formula; symmetry; case; method; result; experimental value
Fe2MnGe; P4/mmm; -; r²SCAN; "energy above hull 34 meV/atom; cohesive energy 4.20 eV/atom; states at Fermi level 0.40 per eV per atom; unenhanced Sommerfeld coefficient 3.76 mJ/(mol K²); density 8.09 g/cm³"; -
CuCa2; Pnma; -; r²SCAN; "energy above hull 70 meV/atom; cohesive energy 2.70 eV/atom; states at Fermi level 0.71 per eV per atom; unenhanced Sommerfeld coefficient 4.98 mJ/(mol K²); density 2.82 g/cm³"; -
CoFeP2; Pmc21; -; r²SCAN; "energy above hull 4 meV/atom; cohesive energy 4.52 eV/atom; states at Fermi level 0.17 per eV per atom; unenhanced Sommerfeld coefficient 1.56 mJ/(mol K²); density 6.54 g/cm³"; -
SnPb31Se32; Pm-3m; -; r2SCAN+rVV10, harmonic; "ratio of the lowest phonon gap's upper edge to its lower (1 if there is no gap) by r2SCAN 1; zero-point energy by r2SCAN 15.3 meV per atom; vibrational entropy at 298 K by r2SCAN 3251 J/(mol K)"; -
half-Heusler IrZrSb; -; -; r²SCAN; "lowest optical phonon at the zone centre (negative if imaginary) 170.1 cm⁻¹; mean linear thermal expansion coefficient at 300 K 6.418 10⁻⁶/K; mean Grüneisen parameter at 300 K 1.696; heat capacity at constant pressure at 300 K 71.67 J/(mol K); entropy at 298.15 K 100.77 J/(mol K)"; -
MgSc3C4; Immm; -; r²SCAN; "energy above hull 30 meV/atom; cohesive energy 5.99 eV/atom; states at Fermi level 0.24 per eV per atom; unenhanced Sommerfeld coefficient 4.48 mJ/(mol K²); density 3.55 g/cm³"; -
B1 lanthanum phosphide (LaP); -; -; PET-OMAD-S (machine-learned potential); "mean linear thermal expansion coefficient at 300 K 16.39 10⁻⁶/K; mean Grüneisen parameter at 300 K 2.285; heat capacity at constant pressure at 300 K 49.52 J/(mol K); entropy at 298.15 K 77.02 J/(mol K)"; heat capacity 44.36 J/(mol K) (single crystal, 300 K, relaxation calorimetry)
CsGdSiS4; P212121; -; r2SCAN+rVV10; "vibrational entropy (50 K) 35.0 J/(mol K); vibrational entropy (100 K) 86.8 J/(mol K); vibrational entropy (200 K) 168.7 J/(mol K); vibrational entropy (298 K) 227.5 J/(mol K); vibrational entropy (600 K) 340.9 J/(mol K); vibrational entropy (1000 K) 428.4 J/(mol K)"; -
ReNb8; I4/mmm; -; PBEsol+DMFT; electronic heat capacity coefficient γ 27.900 mJ/(mol K²); -
Y3MgO; Pm-3m; -; r²SCAN; "lowest optical phonon at the zone centre (negative if imaginary) 131.9 cm⁻¹; mean linear thermal expansion coefficient at 300 K 10.75 10⁻⁶/K; mean Grüneisen parameter at 300 K 1.392; heat capacity at constant pressure at 300 K 118.95 J/(mol K); entropy at 298.15 K 158.75 J/(mol K)"; -
Ni9Co2Cr; P4/mmm; -; PBEsol+DMFT; electronic heat capacity coefficient γ 241.6 mJ/(mol K²); -
TiIrSi; P-62m; -; r²SCAN; "energy above hull 28 meV/atom; cohesive energy 6.53 eV/atom; states at Fermi level 0.63 per eV per atom; unenhanced Sommerfeld coefficient 4.41 mJ/(mol K²); density 10.29 g/cm³; formation energy with spin-orbit coupling -1.034 eV/atom"; -
Y2Ru5SnSi2; P4/mbm; -; r²SCAN; "energy above hull 0.0 meV/atom; cohesive energy 5.92 eV/atom; states at Fermi level 0.30 per eV per atom; unenhanced Sommerfeld coefficient 7.0 mJ/(mol K²); density 8.69 g/cm³; formation energy with spin-orbit coupling -0.683 eV/atom"; -
Ga3Mn5; Cmmm; -; r2SCAN, harmonic; "vibrational entropy at 298 K by r2SCAN 252.8 J/(mol K); highest phonon at Γ without the LO shift by r2SCAN 253 cm⁻¹; most imaginary phonon (negative, or 0 if there is none) by r2SCAN 0 cm⁻¹; lowest optical phonon at Γ (negative if imaginary) by r2SCAN 95 cm⁻¹; mean phonon frequency by r2SCAN 172 cm⁻¹; zero-point energy by r2SCAN 31.9 meV per atom"; -
Al4Pt2Y; Pnma; -; r²SCAN; "energy above hull 28 meV/atom; cohesive energy 5.30 eV/atom; states at Fermi level 0.37 per eV per atom; unenhanced Sommerfeld coefficient 6.16 mJ/(mol K²); density 8.04 g/cm³; formation energy with spin-orbit coupling -1.034 eV/atom"; -
Na3Tl3GeI8; R-3m; -; r2SCAN+rVV10; "vibrational entropy (50 K) 225 J/(mol K); vibrational entropy (100 K) 434 J/(mol K); vibrational entropy (200 K) 678 J/(mol K); vibrational entropy (298 K) 824 J/(mol K); vibrational entropy (600 K) 1083 J/(mol K); vibrational entropy (1000 K) 1274 J/(mol K)"; -
yttrium hexaboride (YB6); Pm-3m; -; r²SCAN; "vibrational entropy (50 K) 16.1 J/(mol K); vibrational entropy (100 K) 35.0 J/(mol K); vibrational entropy (200 K) 67.2 J/(mol K); vibrational entropy (298 K) 99.4 J/(mol K); vibrational entropy (600 K) 182.7 J/(mol K); vibrational entropy (1000 K) 260.4 J/(mol K)"; Y0.142857B0.857143 (alloy, Pm-3m): standard entropy 13.5 J/(mol K) (300 K, relaxation and adiabatic calorimetry)
NbSn2SSe5; P3m1; -; PBEsol+DMFT; electronic heat capacity coefficient γ 8.919 mJ/(mol K²); -
ZnAu4Ca5; P4/mmm; -; r²SCAN; "energy above hull 53 meV/atom; cohesive energy 3.25 eV/atom; states at Fermi level 0.71 per eV per atom; unenhanced Sommerfeld coefficient 16.8 mJ/(mol K²); density 7.41 g/cm³; formation energy with spin-orbit coupling -0.703 eV/atom"; -
AlPdO2; R-3m; -; r²SCAN; "energy above hull 0.0 meV/atom; cohesive energy 5.57 eV/atom; states at Fermi level 0.11 per eV per atom; unenhanced Sommerfeld coefficient 1.04 mJ/(mol K²); density 6.63 g/cm³"; -
EuMg2As2; P-3m1; -; r²SCAN; "energy above hull 0.0 meV/atom; cohesive energy 3.42 eV/atom; states at Fermi level 0.09 per eV per atom; unenhanced Sommerfeld coefficient 1.05 mJ/(mol K²); density 4.80 g/cm³"; -
TaPd5; C2/m; -; r²SCAN; "energy above hull 66 meV/atom; cohesive energy 5.08 eV/atom; states at Fermi level 0.67 per eV per atom; unenhanced Sommerfeld coefficient 9.42 mJ/(mol K²); density 13.05 g/cm³; formation energy with spin-orbit coupling -0.334 eV/atom"; -
ordered LaPd2Ga0.5Al0.5; P-3m1; -; r²SCAN; "energy above hull 16 meV/atom; cohesive energy 4.72 eV/atom; states at Fermi level 0.50 per eV per atom; unenhanced Sommerfeld coefficient 4.68 mJ/(mol K²); density 8.02 g/cm³"; -
Mn6O5F7; Amm2; -; r2SCAN+U; "energy above hull 38 meV/atom; states at Fermi level 0.11 per eV per atom; unenhanced Sommerfeld coefficient 4.7 mJ/(mol K²); density 4.38 g/cm³"; -
PdIrSi2; Pmc21; (010)-oriented surface, t_film = 12.1 Å; PBEsol+DMFT; electronic heat capacity coefficient γ 1.888 mJ/(mol K²); -
Pt3Th7; P63mc; -; r²SCAN; "energy above hull 0.0 meV/atom; cohesive energy 6.66 eV/atom; states at Fermi level 1.13 per eV per atom; unenhanced Sommerfeld coefficient 26.5 mJ/(mol K²); density 12.96 g/cm³; formation energy with spin-orbit coupling -0.806 eV/atom"; -
CMo2; P-3m1; -; PBEsol+DMFT; electronic heat capacity coefficient γ 3.633 mJ/(mol K²); MoC0.5 (α-CMo2, orthorhombic, Pbcn): Sommerfeld coefficient 3.41 mJ/(mol K²) (carbon ordered, low-temperature heat capacity)
V2Fe3Ni4; C2/m; -; r²SCAN; "energy above hull 61 meV/atom; cohesive energy 4.77 eV/atom; states at Fermi level 0.75 per eV per atom; unenhanced Sommerfeld coefficient 15.93 mJ/(mol K²); density 8.10 g/cm³"; -
AgCoF6; P-1; -; r2SCAN+U+rVV10; "vibrational entropy (50 K) 16.8 J/(mol K); vibrational entropy (100 K) 57.6 J/(mol K); vibrational entropy (200 K) 136.0 J/(mol K); vibrational entropy (298 K) 197.6 J/(mol K); vibrational entropy (600 K) 324.0 J/(mol K); vibrational entropy (1000 K) 422.4 J/(mol K)"; -
PtYGe; Pnma; -; r²SCAN; "energy above hull 0.0 meV/atom; cohesive energy 5.79 eV/atom; states at Fermi level 0.39 per eV per atom; unenhanced Sommerfeld coefficient 2.76 mJ/(mol K²); density 10.19 g/cm³; formation energy with spin-orbit coupling -1.221 eV/atom"; -
NbCuSe2; P63mc; (11-20) surface, 3.5 Å film; PBEsol+DMFT; electronic heat capacity coefficient γ 25.120 mJ/(mol K²); -
Al2Ta2Hf; P4/mbm; -; r²SCAN; "energy above hull 76 meV/atom; cohesive energy 6.19 eV/atom; states at Fermi level 0.48 per eV per atom; unenhanced Sommerfeld coefficient 5.65 mJ/(mol K²); density 11.21 g/cm³; formation energy with spin-orbit coupling -0.299 eV/atom"; -